compound & space group & system & lab value & functional & remark & result \\
\hline
monoclinic guanine & P2$_1$/c, #14 & - & volume 9.55 Å³/atom (293 K, diffraction) & r²SCAN+rVV10 & - & mean atomic volume 9.1 Å³ per atom \\
tungstenite (tungsten disulphide) & P6$_3$/mmc, #194 & - & - & r²SCAN+rVV10 and r²SCAN & - & dimensionless Fröhlich coupling strength for electrons 0.002; conduction-band polaron binding energy 0.11 meV; conduction-band polaron mass 0.54 m_0; hole–LO-phonon Fröhlich coupling α$_h$ 0.003; hole-polaron binding energy E$_b$ 0.13 meV; polaron effective mass m$_p$* (holes) 0.66 m_0 \\
hexagonal Zr$_{10}$Al$_3$Sb$_3$ & P$\bar{6}$2m, #189 & - & - & r²SCAN & - & mean atomic volume 21.7 Å³ per atom \\
tetragonal K$_2$NaLuF$_6$ & I4/m, #87 & - & - & r²SCAN & - & ΔE$_f$ -3.57 eV atom⁻¹ \\
Hf2Al4C5 & R-3m & - & - & r²SCAN & - & mass density 6.71 g/cm³; decomposition energy (negative if stable) 19 meV/atom; cohesive energy per atom 6.45 eV atom⁻¹; total DOS at the Fermi energy 0.16 per eV per atom \\
tetragonal PtPd$_2$Cu$_9$ & P4/mmm, #123 & - & - & EAM (force field) & without LO-TO splitting & highest-frequency Γ mode without LO–TO splitting 260 cm^-1 \\
tetragonal Sr$_2$Au$_4$AlSn$_3$ & P$\bar{4}$m2, #115 & - & - & r²SCAN & - & mean atomic volume 24.0 Å³ per atom \\
monoclinic tin selenohypodiphosphate(001) surface & P2$_1$/c, #14 & terminated by Se over Sn & - & r²SCAN+rVV10 & - & outward shift δz of outer Se atoms with respect to mid-slab 0.12 angstrom \\